DFT results

r2SCAN+rVV10 with HSE06 band edges run on ScAl3(111)/CdF2(111) stack (remark: this method failed a lab check: a barrier's change between two metals on one substrate) finished: Schottky barrier height for electrons = 0.0806 eV, Schottky barrier height for holes = 5.14 eV
DFT (r2SCAN) run on Sr2GeO4 (Fddd), [100] axis strained uniaxially by +1.6% finished: effective mass of electrons = 0.40 m₀
r2SCAN+U run on InTi15O32 (Amm2) (remark: the magnetic order is undecided) finished: max. atomic moment = 0.63 μ_B, μ0M = 0.02 T, magnetic energy difference ΔE = E_other − EFM (lowest-energy other order) = 0.0 meV per magnetic atom
G0W0+BSE run on BN (P-6m2) finished: binding energy E_bind of the lowest momentum-direct exciton = 0.833 eV, lowest optically allowed excitonic transition energy = 5.162 eV, BSE refractive index at 589 nm = 2.128 [measured: BN (cubic (zincblende), F-43m): refractive index 2.117 (at 589 nm, 300 K); BN (hexagonal, P63/mmc): exciton binding energy 130 meV, or 0.13 eV]
r2SCAN+rVV10 run on Tm2(C2O4)3·6H2O (P-1) finished: volume = 9 Å^3/atom [measured: volume 10.06 Å³/atom (295 K, diffraction)]
DD-RSH-CAM run on Sr2GaSbO6 (I4/m), Sb vacancy finished: (4−/5−) CTL above the VBM = 3.36 eV, (4−/5−) CTL below the CBM = 1.26 eV
DFT (r2SCAN) run on ScAlSb2 (P63mc) finished: formation energy from the elements = -0.5 eV atom⁻¹
r2SCAN+rVV10 run on NbPCl10 (P-1) finished: energy above the ground-state hull = 0.0 meV/atom, crystal binding energy relative to isolated atoms = 3.20 eV atom⁻¹, volumetric mass density = 2.57 g/cc
PET-MAD-S 1.6 (machine-learned potential) run on Hf2S2TeSe (Imm2) finished: bulk modulus = 42 GPa
DFT (PBEsol) run on Fr2PdH6 (Fm-3m), at a pressure of 3 GPa (remark: without LO-TO splitting) finished: top zone-centre optical mode = 1973 1/cm
DFT (r2SCAN) run on DyCuSn (P6_3mc) finished: density of states at the Fermi level = 0.12 per eV per atom
r2SCAN+U run on Fe2Mo3O12 (P-1) finished: effective mass of electrons = 37.00 m₀
DFT (r2SCAN) run on PtCu2Au (Cmmm) finished: bulk modulus = 188 GPa
DFT (PBEsol) run on InAlSb2 (P3m1) finished: lowest zone-center optical phonon frequency (negative if imaginary) = 36.04 1/cm, average lattice thermal conductivity at 300 K = 11.74 W m⁻¹ K⁻¹, lattice contribution to the thermal conductivity normal to the c axis at 300 K = 12.66 W m⁻¹ K⁻¹, lattice thermal conductivity parallel to c (300 K) = 9.912 W m⁻¹ K⁻¹, average κL at 300 K (isotopically pure) = 11.84 W m⁻¹ K⁻¹
isotropic Eliashberg theory in r2SCAN run on WC-type VN finished: isotropic Eliashberg Tc = 0.0 K [measured: VN (Fm-3m): superconducting temperature 8.5 K]
DFT (r2SCAN) run on BaRu2SiP (I4mm) finished: volume = 20 Å^3/atom
PET-OMat-S (machine-learned potential) run on CV2 (P-3m1), [0001] axis strained uniaxially by +3% finished: volume = 11 Å^3/atom [measured: unstrained CV2 (Pbcn): volume 10.99 Å³/atom (diffraction)]
r2SCAN+rVV10 with HSE06 band edges run on Pa-3 PdSb2(110) on I-42d AgInS2(101) (remark: this method failed a lab check: a barrier's change between two metals on one substrate) finished: Schottky barrier height for electrons = 0.36 eV, Schottky barrier height for holes = 1.10 eV
r2SCAN with HSE06's shift run on amorphous In26.5Hf7.5Zn5.5O60.4 (remark: a learned potential made the glass) finished: refractive index at 633 nm = 2.092
DFT (r2SCAN) run on Ca2Cu3AgGe4 (P-4m2) finished: shear modulus G = 29.0 GPa, elastic modulus (E) = 78.0 GPa, Poisson's ratio (μ) = 0.34, volumetric mass density = 6.17 g/cc, bulk modulus under hydrostatic loading = 82.4 GPa, universal anisotropy factor AU = 0.11
r2SCAN+rVV10 run on Ag2MgSnSe4 (I-4) finished: formation energy from the elements = -0.6 eV atom⁻¹
DFT (r2SCAN) run on Rh5Ir4 (I4/mmm) finished: unscreened intraband plasma energy = 7.98 eV, minimum unscreened ħω_p over polarizations = 7.90 eV, −Re(ε)/Im(ε) at a wavelength of 633 nm = 0.85, solar energy absorption of an opaque layer = 18 %, daylight transmittance of a 10 nm film = 9 %, spectral width of the indefinite-permittivity range = 0.00 eV
DFT (r2SCAN) run on MgGa2SiAs4 (001) (I-42m), terminated by a half layer of Ga over 2 As finished: specific surface energy = 0.9 J m-2
DFT (r2SCAN) run on La8CoRh2Cu (P2/m) finished: EFG Vzz (Co) = -8.63 ×10²¹ V/m², EFG asymmetry parameter η at the Co site = 0.30, abs(CQ) for Co = 87.6 MHz, highest pure quadrupole resonance frequency of cobalt = 18.6 MHz, EFG Vzz (Rh) = -10.4 ×10²¹ V/m², EFG asymmetry parameter η at the Rh site = 0.96